{"compound": "Li5Sn", "space_group": "No. 191", "method": "DFT (PBE)", "formation energy [eV per atom]": -0.29}
{"compound": "gamma-titanium aluminide", "method": "PET-OMAD-S (machine-learned potential)", "cell volume per atom [A^3/atom]": 15.8}
{"compound": "Ga4As3Sb", "space_group": "P3m1", "method": "PET-OMAD-S (machine-learned potential)", "remark": "without LO-TO splitting", "top zone-centre optical mode [cm-1]": 250}
{"compound": "CsRhSeS", "space_group": "No. 160", "method": "r2SCAN+rVV10", "volumetric mass density [g cm⁻³]": 6.11, "energy relative to the most stable decomposition products [meV per atom]": 14, "cohesive energy [eV per atom]": 3.97}
{"compound": "NaRuTeO6", "space_group": "No. 13", "method": "r2SCAN+rVV10", "volumetric mass density [g cm⁻³]": 5.03, "energy relative to the most stable decomposition products [meV per atom]": 7, "cohesive energy [eV per atom]": 4.34}
{"compound": "aluminum", "space_group": "No. 225", "system": "5 GPa", "method": "r2SCAN meta-GGA", "mean density of states in a window of roughly ±0.2 eV centred on E_F [states/eV per atom]": 0.330, "average Fermi velocity [10⁵ m/s]": 15.56}
{"compound": "ordered MnSb0.75As0.25", "space_group": "No. 187", "method": "DFT (PBEsol)", "mean density of states in a window of roughly ±0.4 eV centred on E_F [states/eV per atom]": 0.682, "spin polarization ratio near the Fermi energy [%]": -15.81, "largest atomic spin magnetic moment [Bohr magnetons]": 3.199}
{"compound": "ThFe8Al4", "space_group": "No. 139", "system": "double counting: fixed, kelvin: 600", "method": "PBEsol+DMFT at 600 K with a fixed double counting", "smaller of the magnetic-ion shares of the valence and conduction band edge states in DMFT, taken as 0 when no gap exists or a wide band sets it [%]": 0.0}
{"compound": "CsFeO2", "space_group": "I-42d", "system": "gap: own, wavelength: 589, thickness: 500", "method": "r2SCAN+U", "calculated absorption onset relative to the band gap [eV]": 0.04, "polarization anisotropy of the absorption onset [eV]": 0.03, "absorption coefficient at 589 nm [per μm]": 0.00, "photovoltaic efficiency limit for an absorber thickness of 500 nm [%]": 0.5, "optical constant n at 589 nm": 2.09, "birefringence (λ = 589 nm)": 0.040}
{"compound": "potassium pentafluorotellurate", "space_group": "No. 129", "method": "r2SCAN+rVV10", "stabilisation energy of the self-trapped hole relative to the delocalised hole [eV]": 1.40, "ε_STH − ε_VBM [eV]": 4.31}
{"compound": "Ti6PdCd2", "space_group": "No. 139", "system": "treated as non-magnetic", "method": "r2SCAN meta-GGA", "volumetric mass density [g cm⁻³]": 6.54, "cohesive energy [eV per atom]": 3.99, "electronic DOS g(E_F) [per eV per atom]": 0.891}
{"compound": "lithium tungstate", "space_group": "No. 82", "method": "r2SCAN meta-GGA", "volumetric mass density [g cm⁻³]": 4.65, "cohesive energy [eV per atom]": 5.58}
{"compound": "CsGa(SeO3)2", "space_group": "No. 166", "method": "r2SCAN meta-GGA", "volumetric mass density [g cm⁻³]": 4.53, "energy relative to the most stable decomposition products [meV per atom]": -30, "cohesive energy [eV per atom]": 3.97}
{"compound": "Ca2CrRuO6", "space_group": "No. 148", "method": "r2SCAN meta-GGA", "volumetric mass density [g cm⁻³]": 4.96, "energy relative to the most stable decomposition products [meV per atom]": 18, "cohesive energy [eV per atom]": 5.52}
{"compound": "PbBiO2F", "space_group": "No. 129", "method": "HSE06 hybrid DFT", "calculated minimum direct band gap [eV]": 3.35}
{"compound": "Y2HTe2", "space_group": "No. 187", "method": "r2SCAN+rVV10", "formation energy [eV per atom]": -1.45}
{"compound": "LiY2Ga3", "space_group": "No. 156", "method": "r2SCAN meta-GGA", "formation energy [eV per atom]": -0.60}
{"compound": "CaMg2Sb2", "space_group": "P-3m1", "system": "-1% biaxial strain in the (0001) plane", "lab value": "unstrained CaMg2Sb2 (P-3m1): volume 28.51 Å³/atom (diffraction)", "method": "DFT-LDA", "cell volume per atom [A^3/atom]": 26.8}
{"compound": "NaMnH3", "space_group": "No. 166", "method": "r2SCAN+rVV10", "magnetic moment [μ_B/atom]": 0.00}
{"compound": "PdAl5", "space_group": "I4/mcm", "method": "r2SCAN meta-GGA", "line resistivity at 8 nm linewidth and 300 K (square cross-section, r2SCAN) [μΩ-cm]": 19.8}
{"compound": "scheelite calcium tungstate", "lab value": "density 6.062 g/cm³ (293 K)", "method": "r2SCAN+rVV10", "volumetric mass density [g cm⁻³]": 6.24, "energy relative to the most stable decomposition products [meV per atom]": -135, "cohesive energy [eV per atom]": 6.58}
{"compound": "L10 CrPd", "method": "DFT (PBE)", "largest atomic magnetic moment [Bohr magnetons]": 2.85, "volume magnetization μ_0M [T]": 0.00, "absolute DOS spin polarization at E_F [%]": 0.0, "magnetic energy difference ΔE = E_other − E_FM (lowest-energy other order) [meV per magnetic atom]": -424}
{"compound": "FeCo4Al3", "space_group": "No. 229", "method": "r2SCAN meta-GGA", "formation energy [eV per atom]": -0.43}
{"compound": "rubidium hydrosulfide", "space_group": "No. 129", "method": "DD-RSH-CAM with spin-orbit coupling", "calculated E_g^dir − E_g (DD-RSH-CAM) [eV]": 0.31}